Simulation summary

Formula, Space group, System, Theory, Remark, Result, experimental value
LiPdF4, "P21/c, #14", -, r²SCAN, -, energy above the convex hull 15 meV/atom; E_coh 3.59 eV atom⁻¹; D_calc 4.52 g/cm³, -
CaGaO(BO3), "Ccc2, #37", "magnesium-on-gallium substitution, in the growth that favours it most", r2SCAN with HSE06 band edges, further charges may be stable, formation energy ΔE_f with the Fermi level at the center of the bandgap 1.31 eV, -
Lu6PtI10, "P-1, #2", -, HSE, -, calculated bandgap 1.43 eV, -
HfSnS2Se2, "P2/m, #10", -, r2SCAN+D3(BJ), -, mean atomic volume 24.5 A^3/atom, -
GaIrS3, "P21/m, #11", -, r2SCAN+rVV10, -, root-mean-square displacement of sulfur atoms along a at 298 K 0.083 angstrom; root mean square displacement (RMSD) of S along the crystallographic b axis at 298 K 0.078 angstrom; rms displacement of S along c at 298 K 0.091 angstrom, -
CoFeRhS4, "P4122, #91", -, r²SCAN, -, ratio of bulk to shear moduli (K/G) 1.97; speed of longitudinal sound waves 5.47 km/s; transverse sound velocity 3.01 km/s; mean sound velocity v_m 3.36 km/s; Debye temperature (Θ_D) 389 K; minimum lattice contribution to the thermal conductivity 0.97 W/mK, -
CoRh2Se6, C2/m, -, r²SCAN, -, incompressibility 96 GPa, -
Ta2Nb3Fe, "Cmmm, #65", -, r²SCAN, -, V_zz(Ta) -4.67 ×10²¹ V/m²; tantalum electric field gradient (EFG) asymmetry parameter 0.35; magnitude of the Ta quadrupole coupling constant 358 MHz; highest Ta NQR frequency 75.7 MHz; V_zz(Fe) 2.70 ×10²¹ V/m²; iron electric field gradient (EFG) asymmetry parameter 0.90, -
C8H12N12, "P21/c, #14", -, r2SCAN+rVV10, -, mean atomic volume 9.5 A^3/atom, -
MgAg2SnSe4, "I-4, #82", "cadmium-on-silver substitution (site 2 of 2), 1 in 8", r2SCAN+SOC, doubtful: it includes the strain energy of another functional's geometry, ΔE_sub -0.22 eV, -
RuIrO3, "Pm, #6", -, r²SCAN, -, magnetic moment per atom 0.05 μ_B/atom, -
LaIrGeN, "P4/nmm, #129", -, r²SCAN, -, density of states N(E) averaged over approximately E_F ± 0.2 eV 0.285 states/eV per atom, -
Ca2ZnSi2O7, P-421m, electrons, r2SCAN + SOC, -, maximum PF/τ at 300 K 2.9 ×10¹⁰ W/(m K² s); maximum PF/τ at 600 K 7.9 ×10¹⁰ W/(m K² s); maximum PF/τ at 900 K 14 ×10¹⁰ W/(m K² s), -
P2Se2O9, "Cc, #9", -, r²SCAN, -, d_NN(P–O) 1.50 angstrom; d_NN(Se–O) 1.78 angstrom, -
strontiofluorite (SrF2), -, -, r²SCAN, -, specific heat (300 K) 0.555 J/(g K), -
cubic Co3O4, -, -, vdW-DF-cx, -, incompressibility 224 GPa, bulk modulus 190 GPa
Ba3BN3, "P212121, #19", -, HSE, -, calculated E_g (direct) 1.90 eV, -
Cd6S5Se, "R3, #146", "neutral selenium-on-sulfur antisite (site 1 of 3), 24-atom cell", r²SCAN, -, calculated largest energy gap near the Fermi level 1.500 eV; calculated energy separation between the highest filled and lowest empty states 1.500 eV, -
ordered Cd0.75Zn0.25Se0.75Te0.25, "Pm, #6", -1.6% biaxial strain in the (010) plane, LC-ωPBE, -, calculated bandgap 6.23 eV, -
CuIn2PSe2, "I-4m2, #119", at 4 GPa, r²SCAN, doubtful, min. optical phonon freq. at Γ (imag. as negative) 43.65 cm⁻¹, -
YCo2GeB, "I4mm, #107", -, r²SCAN, -, mean Bader atomic volume of yttrium 14.0 Å^3; mean Bader atomic volume of cobalt 12.4 Å^3; mean Bader atomic volume of germanium 17.8 Å^3; mean Bader atomic volume of boron 10.8 Å^3, -
NbCrN, P4/nmm, "neutral N interstitial, 24-atom cell", r²SCAN, -, density of states N(E) averaged over approximately E_F ± 0.4 eV 0.415 states/eV per atom, -
Ag8InSn2, "C2/m, #12", -, r²SCAN, -, mean Bader atomic volume of silver 19.6 Å^3; mean Bader atomic volume of indium 20.9 Å^3; mean Bader atomic volume of tin 22.3 Å^3, -
Fm-3m HgF2(111) on P63/mmc MoTe2(0001), -, -, r2SCAN+rVV10, -, separation work 0.607 J/m^2; shortest interatomic distance across the interface 2.73 angstrom; interface dipole 1.23 eV, -
VCr2Pt9, "P4/mmm, #123", -, r²SCAN, -, ρλ along the worst axis 10.6 ×10⁻¹⁶ Ω m²; transport spin polarization P_t 9 %, -
HfV in contact with amorphous ZrO2, -, -, r²SCAN, a learned potential made the glass, vacuum work function of the electrode cleaved from the insulator 3.635 eV; W_sep (unrelaxed) 4.355 J/m^2, -
Li4MoO5, "P-1, #2", p-type conduction, r2SCAN + SOC, -, Seebeck coefficient at 300 K and a carrier concentration of 1e+18 cm⁻³ 750 μV/K; Seebeck coefficient at 300 K and a carrier concentration of 1e+19 cm⁻³ 551 μV/K; Seebeck coefficient at 300 K and a carrier concentration of 1e+20 cm⁻³ 353 μV/K; Seebeck coefficient at 300 K and a carrier concentration of 1e+21 cm⁻³ 160 μV/K, -
Hf6ON, "P-31c, #163", -, r²SCAN, -, shear modulus μ 84.5 GPa; E-modulus 215 GPa; ν 0.27; D_calc 13.3 g/cm³; B 159 GPa; A_U 0.08, -
CuAl3As2Se2, "P-4m2, #115", -, r2SCAN + SOC, "The undoped crystal's own electrons and holes change the coefficient by 10 μV/K or more up to 10¹⁸ per cm³ at 900 K, and the second set's often at heavier doping and lower temperature too. Those values hang on the gap, and on giving electrons and holes the same relaxation time. r2SCAN usually makes a gap too narrow. HSE06 gives these bands a gap of 1.97 eV", intrinsic conductivity per unit relaxation time (σ/τ) at T = 900 K 0.0032 ×10¹⁸ per Ω m s, -
PtSnTe, "Pca21, #29", -, r²SCAN, -, E_f -0.56 eV atom⁻¹, -
K2NiAs2, "Cmcm, #63", -, r2SCAN+rVV10, -, shear modulus μ 15 GPa; E-modulus 38 GPa, -
KB21H18, C2, -, r²SCAN, -, stiffness coefficient c11 16.5 GPa; stiffness coefficient c12 4.2 GPa; stiffness coefficient c13 6.7 GPa; stiffness coefficient c22 17.4 GPa; stiffness coefficient c23 4.6 GPa; stiffness coefficient c33 24.3 GPa, -